Simulation summary

Calculations on a substitutional Fe impurity at the Ti site (Fe(Ti)) in triclinic Ba₄N₄Ti [P1̄] with r2SCAN with HSE06 band edges (remark: further charges may be stable) yield a transition level above valence band (+2/+1) of 0.93 eV, a transition level below conduction band (+2/+1) of 0.74 eV, a transition level above valence band (+1/0) of 1.12 eV, a transition level below conduction band (+1/0) of 0.55 eV, a transition level above valence band (0/-1) of 1.12 eV and a transition level below conduction band (0/-1) of 0.55 eV.

Calculations on tetragonal Co₃HfSc₂ [P4/mmm] with DFT (r2SCAN) yield a colour CIELAB (L*) of 73, a colour CIELAB (a*) of -2, a colour CIELAB (b*) of -5 and a colour CIELAB (C*) of 5.

With r2SCAN+U, we obtain for TiV5(PO4)6 [P1] a net moment of 0.00 μB/atom.

Calculations on rhombohedral Mo₃TaZr₂ [R3̄m] with DFT (r2SCAN) yield a colour CIELAB (L*) of 84, a colour CIELAB (a*) of -2, a colour CIELAB (b*) of 2 and a colour CIELAB (C*) of 3.

Calculations on a neutral Ca vacancy in CaAl2C2 [P-3m1] (Ca-rich) with DFT (r2SCAN) yield a defect formation energy of 4.19 eV.

With hybrid DFT (HSE06), we obtain for a (010)-oriented surface of triclinic Gd₂O₁₅W₄ [P1̄] (top layer O, then O and W, from the bulk band edges) a surface ionization energy of 8.77 eV.

With DFT (r2SCAN), we obtain for orthorhombic Ga₇MgZn₂ [Cmmm] a unscreened plasma energy of free electrons of 6.37 eV, a least unscreened plasma energy over polarisations of 5.08 eV, a lowest plasmon of 13.22 eV, a plasmonic quality −ε1/ε2 at 633 nm of 0.86, a sunlight absorbed by an opaque piece of 22 % and a daylight through a 10 nm film of 9 %.

With DFT (r2SCAN), we obtain for hexagonal Ga₃RhSc₃Sn₂ [P6̄2m] a states at the Fermi level per eV per atom of its element (Sc 3d) of 0.54, a states at the Fermi level per eV per atom of its element (Rh 4d) of 0.19, a states at the Fermi level per eV per atom of its element (Ga 4s) of 0.017, a states at the Fermi level per eV per atom of its element (Ga 4p) of 0.11, a states at the Fermi level per eV per atom of its element (Sn 5s) of 0.008 and a states at the Fermi level per eV per atom of its element (Sn 5p) of 0.082.

Calculations on tetragonal EuNaO₈W₂ [I4̄] with DFT (r2SCAN) yield a volume of 13.0 Å³/atom.

With DFT (r2SCAN), we obtain for tetragonal Ni₁₄WZn [P4/mmm] an electrons per atom (filled shells, W 5d) of 5.1, a band centre from the Fermi level (filled shells, W 5d) of -3.75 eV, an electrons per atom (filled shells, Ni 3d) of 8.8, a band centre from the Fermi level (filled shells, Ni 3d) of -2.22 eV, an electrons per atom (filled shells, Zn 3d) of 10 and a band centre from the Fermi level (filled shells, Zn 3d) of -7.36 eV.

With DFT (r2SCAN), we obtain for the (001) surface of CsTbP4O12 [P21] (ending in O (out of 3 O) over P, 2 O (out of 3 O) and CsO, from the bulk band edges) (remark: 4f levels left out) a surface ionization energy of 8.45 eV.

With r2SCAN+rVV10, we obtain for HgGaAlSe2S2 [C2] a nearest neighbours (Al–S) of 2.26 Å, a nearest neighbours (Ga–S) of 2.29 Å, a nearest neighbours (Al–Se) of 2.40 Å and a nearest neighbours (Hg–S) of 2.58 Å.

Calculations on a Hf-site vacancy (V(Hf)) in orthorhombic Hf₂MgO₅ [Cmcm] (optimal growth conditions for forming the defect) with r2SCAN with HSE06 band edges yield a formation energy with Fermi level at valence band top (charge +4) of 4.96 eV, a formation energy with Fermi level at valence band top (charge +2) of 4.78 eV, a formation energy with Fermi level at valence band top (charge +1) of 5.66 eV, a formation energy with Fermi level at valence band top (charge 0) of 6.94 eV, a formation energy with Fermi level at valence band top (charge -1) of 8.48 eV and a formation energy with Fermi level at valence band top (charge -3) of 13.15 eV.

With r2SCAN+U and HSE06, we obtain for orthorhombic F₄NiZn [Cmmm] a static permittivity of 5.9.

Calculations on amorphous In74Al13Hf13 oxide with r2SCAN+rVV10 (remark: a learned potential made the glass; this method failed its lab check; its conductivities tend to be low) yield a Allen-Feldman thermal conductivity (100 K) of 0.422 W/(m K), a Allen-Feldman thermal conductivity (150 K) of 0.562 W/(m K), a Allen-Feldman thermal conductivity (200 K) of 0.663 W/(m K), a Allen-Feldman thermal conductivity (250 K) of 0.733 W/(m K), a Allen-Feldman thermal conductivity (400 K) of 0.842 W/(m K) and a Allen-Feldman thermal conductivity (500 K) of 0.874 W/(m K).

With PET-OMat-S (machine-learned potential), we obtain for wurtzite BP [P63mc] (+0.8% uniaxial strain along [11-20]) a volume of 11.8 Å³/atom. Experiment gives unstrained BP (F-43m) a volume of 11.77 Å³/atom (diffraction).